At the r2SCAN+rVV10 shifted to the HSE06 gap level, BiTeI (space group P63mc) shows an ordinary refractive index at 589 nm of 4.60 and a refractive index at 589 nm for light polarized along c of 3.88.
At the r2SCAN level, the V<sub>7</sub>TiO<sub>12</sub>(010) surface (space group P1, #1) (a half-occupied layer of O termination above 2 O, 2 V and Ti and, on the other side, a half-occupied layer of O termination above 2 O, 2 V and 2 V) shows an average surface energy of 1.62 J/m² and an average tensile surface stress (τ<sub>11</sub> + τ<sub>22</sub>)/2 of 1.4 N/m.
According to r2SCAN+rVV10, V substituting for Cu in stannite Cu2ZnGeS4 (space group I-42m) (1 in 10) (remark: doubtful: the moment doesn't fit the electron count, so bands are partly filled on this k-mesh) has a M<sub>tot</sub> per cell of 3.63 μ_B and a largest local magnetic moment (spin contribution) of 2.401 μ_B.
At the SCAN+rVV10 level, Hf<sub>2</sub>SiGeO<sub>8</sub> (space group I-4m2, #119) shows an electron effective mass m* of 0.57 m_e.
As measured, Zn3MgO4 (alloy, P63mc) has a band gap of 3.83 eV (film, optical absorption). At the GLLB-SC level, Zn<sub>3</sub>MgO<sub>4</sub> (space group P-43m, #215) (at 8 GPa) shows a theoretical minimum direct band gap of 3.388 eV.
In experiments on Ni(OH)2 (P-3m1), the bulk modulus is 88 GPa. According to r2SCAN+U+rVV10, Ni(OH)2 (space group P-3m1) has a B<sub>0</sub> of 73 GPa.
At the r2SCAN+U level, CrRb<sub>3</sub>F<sub>7</sub> (space group P4/mbm, #127) shows a highest spin moment in any atom-centred sphere of 1.62 μ_B, a mean spin-splitting energy over the uppermost 1 eV of the occupied bands of 0.006 eV, a mean spin-splitting energy over the first 1 eV of the unoccupied bands of 0.002 eV and a ΔE (lowest non-altermagnetic order minus lowest altermagnetic order) of 0.0 meV per magnetic atom.
According to HSE06, Ba2LaNbO6 (space group P21/c) has a theoretical largest gap near E<sub>F</sub> of 4.594 eV and a theoretical energy separation between the highest filled and lowest empty states of 4.594 eV.
At the r2SCAN level, Ba4ZrOs3O12 (space group R-3m) shows an electron effective mass m* of 5.20 m_e.
At the HSEsol level, Tl<sub>3</sub>TeBr (space group C2/m, #12) (+1.5% biaxial strain in the (100) plane) shows a theoretical band-gap energy of 0.9 eV.
According to r2SCAN+U, cobaltaustinite (CaCoAsO<sub>5</sub>H) has an electron DOS effective mass of 0.50 m_e, an effective density of states for electrons at T = 300 K of 8.9e+18 per cm³, a separation between the lowest conduction band and the next one of the same spin of 0.27 eV, a hole effective mass of 3.3 m_e, a m<sub>dh</sub>* of 7.5 m_e and a N<sub>v</sub> at 300 K of 5.2e+20 per cm³.
At the HSE06 + spin-orbit coupling level, electrons in Ba4ZrTi3O12 (space group I4mm) shows a 900 K Seebeck coefficient when doped to 1e+18 carriers per cubic centimeter of -686 μV K⁻¹, a 900 K Seebeck coefficient when doped to 1e+19 carriers per cubic centimeter of -488 μV K⁻¹, a 900 K Seebeck coefficient when doped to 1e+20 carriers per cubic centimeter of -297 μV K⁻¹ and a 900 K Seebeck coefficient when doped to 1e+21 carriers per cubic centimeter of -146 μV K⁻¹.
According to r2SCAN, PdNbGe (space group Pnma, #62) has a formation energy per atom of -0.5 eV/atom.
At the LDA level, Cu<sub>3</sub>AlNi (space group Cm, #8) shows a theoretical band-gap energy of 0.0 eV.
At the r2SCAN + spin-orbit coupling level, electrons in SrSi2B2O8 (space group Pnma) shows a peak relaxation-time-normalized power factor at 300 K of 3.0 ×10¹⁰ W/(m K² s), a peak relaxation-time-normalized power factor at 600 K of 8.2 ×10¹⁰ W/(m K² s) and a peak relaxation-time-normalized power factor at 900 K of 15 ×10¹⁰ W/(m K² s).
At the PET-OMat-S (machine-learned potential) level, Pd<sub>7</sub>Ti (space group Fm-3m, #225) shows a lowest optical phonon frequency at Γ (imaginary shown as negative) of 18.92 cm-1.